First-principles data

TiNb₂Se₆ (titanium niobium selenide) in No. 12 was studied in r²SCAN+rVV10, where its reflectance (450 nm) equals 25 %, its reflectance (550 nm) equals 32 %, its reflectance (633 nm) equals 43 % and its reflectance (650 nm) equals 44 %. Within r²SCAN+rVV10, C₁₂H₁₀Mn₂N₄O₁₀ in No. 14 is found to have a field gradient Vzz (Mn) of -1.99 ×10²¹ V/m², a field gradient's asymmetry (Mn) of 0.88, a quadrupole coupling size (Mn) of 15.9 MHz and a highest NQR line (Mn) of 4.28 MHz. a Hf₀.₄Ti₀.₆O₂/GaN gate stack was studied in r²SCAN with hybrid band edges (remark: a learned potential made the glass), where its hole barrier equals 0.936 eV. Within r²SCAN+U, NiIn₃V₄O₁₆ (nickel indium vanadium oxide) in No. 12 is found to have a formation energy of -2.08 eV per atom. Ba₂Rh₂Cu intermetallic in No. 71 was studied in r²SCAN (remark: metallic, and in good metals electrons carry most of the heat), where its bulk over shear modulus equals 3.49, its longitudinal sound speed equals 3.07 km/s, its transverse sound speed equals 1.40 km/s, its mean sound speed equals 1.58 km/s, its Debye temperature equals 163 K and its minimum lattice thermal conductivity equals 0.39 W/(m K). Within r²SCAN, Hf2Zr2NbN5 in I4mm is found to have a density of states within about 0.2 eV of the Fermi level of 0.293 states/eV per atom. Bi₂Se₃/GeH bilayer was studied in r²SCAN+rVV10 with HSE06 band edges (remark: unreliable, as it has next to no gap; this method failed a lab check: barrier for holes), where its hole barrier from the lower sheet into the upper equals 1.21 eV. Within r²SCAN, CaGeIrO₆ in No. 163 (calculated at 600 K) is found to have a lattice thermal conductivity of 4.6 W/(m K), an isotopically pure lattice thermal conductivity of 4.6 W/(m K), a lattice thermal conductivity in 100 nm grains of 3.5 W/(m K), a lattice thermal diffusivity of 1.5 mm²/s, an isochoric heat capacity of 3.08 MJ/(m³ K) and a heat capacity weighted anharmonic linewidth percent of frequency of 2.7. Within r²SCAN, Ca₂Fe₆P₅ (calcium iron phosphide) in No. 139 is found to have a states at the Fermi level of 0.35 per eV per atom. Within spin-polarised G0W0 from HSE06 (with r²SCAN+U's spin-orbit coupling added), NiSiO₃ in No. 15 is found to have a splitting of the conduction edge between the spins by G0W0 from HSE06 with spin-orbit coupling of 0.00 eV, a band gap by G0W0 from HSE06 with spin-orbit coupling of 6.68 eV and a margin from the conduction edge up to the lowest empty d level by G0W0 from HSE06 with spin-orbit coupling of 0.00 eV. Pd₅Pt₅Cu₂ intermetallic in No. 12 was studied in r²SCAN, where its formation energy equals -0.07 eV per atom. TlBiS₂ (thallium bismuth sulfide) in No. 166 was studied in r²SCAN+rVV10, where its shear modulus equals 24.9 GPa, its Young's modulus equals 63.9 GPa, its Poisson ratio equals 0.28, its density equals 7.41 g/cm³, its hydrostatic bulk modulus equals 48.7 GPa and its universal anisotropy index equals 1.6. Experimentally, it has a bulk modulus of 37.6 GPa. Within r²SCAN+rVV10, hexagonal P₄O₁₀ is found to have a volume of 13.6 Å³ per atom. In the lab, P4O10 (R3c) shows a volume of 14.48 Å³/atom (diffraction). Within HSE06, Zn2B2O5 in P-1 is found to have a calculated band gap of 5.76 eV. HgMo₂Te₄ (mercury molybdenum telluride) in No. 166 (start: HSE06) was studied in G0W0 from HSE06 with spin-orbit coupling, where its calculated band gap equals 1.23 eV. Within r²SCAN, ordered Mg₀.₅Zn₀.₅Pt in No. 123 is found to have a shear modulus of 69.1 GPa, a Young's modulus of 182 GPa, a Poisson ratio of 0.32, a density of 13.6 g/cm³, a hydrostatic bulk modulus of 165 GPa and a universal anisotropy index of 0.77. Ce₃AlC (cerium aluminum carbide) in No. 221 was studied in r²SCAN, where its log moment slope with log volume equals 1.68 and its hydrostatic bulk modulus equals 58.3 GPa. Within r²SCAN, RbCuO2 in Cmcm (remark: without LO-TO splitting) is found to have a highest zone-center phonon of 683 cm⁻¹. Within PBEsol, YIrAl intermetallic in No. 189 (remark: doubtful) is found to have a lattice constant c of 4.035 Å. NaBiVCl₆ (sodium bismuth vanadium chloride) in No. 163 was studied in r²SCAN + spin-orbit coupling, where its spin magnetisation equals 0.15 T. Within r²SCAN, Cs₂Rb₂TiO₄ (cesium rubidium titanium oxide) in No. 2 is found to have a calculated band gap of 2.89 eV. Within PET-OMat-S (machine-learned potential), Au₄Si₃Sb in No. 139 is found to have a shear modulus (Hill average) of 11.75 GPa, a Young's modulus (Hill average) of 33.73 GPa, an elastic constant C11 of 148.4 GPa, an elastic constant C12 of 46.68 GPa, an elastic constant C13 of 54.26 GPa and an elastic constant C33 of 169.3 GPa. The (331) facet of Hg₂Ta₂O₇ (mercury tantalum oxide) in No. 227 was studied in r²SCAN, where its surface energy equals 1.19 J/m². Within HSE06, PbMgO(CO₃) in No. 62 is found to have a calculated band gap of 3.90 eV.